DFT results

When Ba$_{2}$ScInO$_{5}$ (Ima2) is calculated with DFT (LDA), the D$_{calc}$ is 6.05 g/cc.

We ran a learned potential, quasi-harmonic to first order, on a structure that the potential relaxed and DFT didn't on TiP$_{2}$S$_{6}$ (Fdd2) and found that its orientationally averaged coefficient of linear thermal expansion α at 300 K from a machine-learned interatomic potential is 9.9 10⁻⁶/K, its mean linear thermal expansion coefficient from 300 to 1000 K predicted by a machine-learning potential is 10.6 10⁻⁶/K, its Grüneisen parameter γ at 300 K (MLIP) is 0.31, its thermal pressure coefficient at 300 K from a machine-learning potential is 0.45 MPa/K, its a-axis CTE at 300 K (MLIP) is 16.4 10⁻⁶/K and its linear thermal expansivity parallel to b at T = 300 K (machine-learned force field) is 8.4 10⁻⁶/K.

When H$_{3}$IO$_{2}$ (P$\bar{1}$) is calculated with DFT-r2SCAN, the high-frequency dielectric constant ε$_{∞}$ is 3.07.

We ran DFT-r2SCAN on Ruddlesden–Popper LiLaTiO$_{4}$ and found that its total magnetic moment per atom is 0.00 μB per atom.

We ran DFT-r2SCAN on ZnW$_{3}$N$_{6}$ (P6$_{3}$/mmc) and found that its D$_{calc}$ is 12.08 g/cc, its energy relative to competing phases is 103 meV per atom and its cohesive energy of the solid is 5.80 eV atom⁻¹.

We ran vdW-DF2 on tetragonal BaO2 (I4/mmm) (+2.4% biaxial strain in the (001) plane, other dimensions held) and found that its min. optical phonon freq. at Γ (imag. as negative) is 40.87 cm⁻¹.

We ran rev-vdW-DF2 on ordered In$_{0.5}$Al$_{0.5}$S (I4/mcm) and found that its D$_{calc}$ is 3.74 g/cc and its total DOS at the Fermi energy is 0.055 per eV per atom.

When RbGeCl$_{2}$F (Cm) is calculated with r²SCAN+rVV10, the low-frequency dielectric constant is 7.8.

We ran DFT-r2SCAN on YCoGa (Pnma) and found that its cell volume per atom is 18.2 Å³ per atom.

We ran GFN1-xTB (tight binding) on omega-phase Ti (under 12 GPa) and found that its min. optical phonon freq. at Γ (imag. as negative) is -79.09 cm⁻¹.

When rock-salt BaS (Fm$\bar{3}$m) (under biaxial strain of +0.8% in the (001) plane) is calculated with PBE+D3(BJ), the min. optical phonon freq. at Γ (imag. as negative) is 141.0 cm⁻¹.

When ScAu2Al (Fm-3m) is calculated with DFT-r2SCAN, the total magnetic moment per atom is 0.00 μB per atom.

We ran r²SCAN+rVV10 on K2HfTe3 (P63/mcm) and found that its cell volume per atom is 35.1 Å³ per atom.

We ran DFT-PBEsol on MgHgS2 (P-4m2) (-2% biaxial strain in the (001) plane) and found that its cell volume per atom is 23.7 Å³ per atom.

We ran SevenNet-l3i5 (machine-learned potential) on LaScNb2O8 (C2) and found that its Voigt–Reuss–Hill shear modulus is 34.54 GPa, its aggregate Young's modulus Y (VRH) is 95.13 GPa, its Poisson's ratio (Voigt–Reuss–Hill average) is 0.377, its longitudinal acoustic velocity (polycrystalline average) is 5.712 km s⁻¹, its polycrystalline shear wave velocity is 2.538 km s⁻¹ and its Θ$_{D}$ (elastic) is 364.1 K.

We ran r²SCAN+D3(BJ) on a sheet of MoSSe (Cm) (1 layer) and found that its hole effective mass (harmonic mean over directions) is 0.579 m_0.

When ReFeB (Pnma) (no spin) is calculated with DFT-r2SCAN, the D$_{calc}$ is 14.25 g/cc, the cohesive energy of the solid is 6.23 eV atom⁻¹ and the total DOS at the Fermi energy is 0.541 per eV per atom.

When EuGeSi (I41md) is calculated with DFT-r2SCAN, the total magnetic moment per atom is 0.00 μB per atom.

In the lab, LaCu2 (P6/mmm) shows a volume of 20.76 Å³/atom (diffraction). We ran DFT-r2SCAN on LaCu2 (P6/mmm) and found that its cell volume per atom is 20.6 Å³ per atom.

We ran DFT-r2SCAN on Y$_{2}$AlGe$_{2}$ (P4/mbm) and found that its D$_{calc}$ is 5.52 g/cc, its energy relative to competing phases is 24 meV per atom, its cohesive energy of the solid is 4.73 eV atom⁻¹ and its total DOS at the Fermi energy is 0.38 per eV per atom.

In experiments on Ni3Bi2S2 (parkerite, Pmc21), the density is 8.4 g/cm³. When Ni$_{3}$Bi$_{2}$S$_{2}$ (Pmma) is calculated with DFT-r2SCAN, the D$_{calc}$ is 8.38 g/cc, the energy relative to competing phases is 38 meV per atom, the cohesive energy of the solid is 3.77 eV atom⁻¹ and the total DOS at the Fermi energy is 0.50 per eV per atom.

When Sr$_{2}$NiF$_{7}$ (C2/m) is calculated with r²SCAN+U, the max. atomic moment is 0.91 Bohr magnetons, the magnetization is 0.00 T and the energetic preference for ferromagnetism over the lowest-lying alternative ordering is -71.3 meV per magnetic atom.

When RbSc2NTe2 (P4/mmm) is calculated with DFT-r2SCAN, the formation energy from the elements is -1.53 eV atom⁻¹.

We ran DFT-HSE06 on TlVMo$_{3}$S$_{8}$ (P6$_{3}$/mmc) and found that its theoretical smallest direct band-gap energy E$_{g}$,dir is 1.85 eV.

When MgGeN$_{2}$ (R3m) is calculated with PET-OMAD-S (machine-learned potential), the formation energy from the elements is -0.49 eV atom⁻¹.

When TaTiMo (P3m1) (on the lattice of TaWMo) is calculated with DFT-r2SCAN (remark: doubtful), the ⟨v$_{F}$⟩ is 3.437 10⁵ m/s.

When K4ZnTe3O12 (R-3m) is calculated with DFT-r2SCAN, the D$_{calc}$ is 4.58 g/cc, the energy relative to competing phases is 27 meV per atom and the cohesive energy of the solid is 3.73 eV atom⁻¹.

We ran PET-OMAD-S (machine-learned potential) on Cu3AlRh2O6 (C2/m) and found that its bulk modulus B is 177 GPa.

When Pd$_{2}$ZrGa (Fm$\bar{3}$m) is calculated with DFT-r2SCAN, the D$_{calc}$ is 9.42 g/cc, the cohesive energy of the solid is 4.93 eV atom⁻¹ and the total DOS at the Fermi energy is 0.65 per eV per atom.

In the lab, CaSe (Fm-3m) shows a formation enthalpy of -88 kcal/mol (298 K). When rock-salt CaSe (Fm-3m) is calculated with DFT-r2SCAN, the formation energy from the elements is -2.32 eV atom⁻¹.

We ran r²SCAN, of the electrons alone, at long wavelengths on YPaPoO$_{6}$ (C2/m) and found that its refractive index (RI) is 2.430 and its optical anisotropy Δn is 0.075.

When antifluorite Li2S (Fm-3m) (at 1.5 GPa) is calculated with DFT-HSE06, the theoretical smallest valence-to-conduction band gap at the same k-point is 5.661 eV.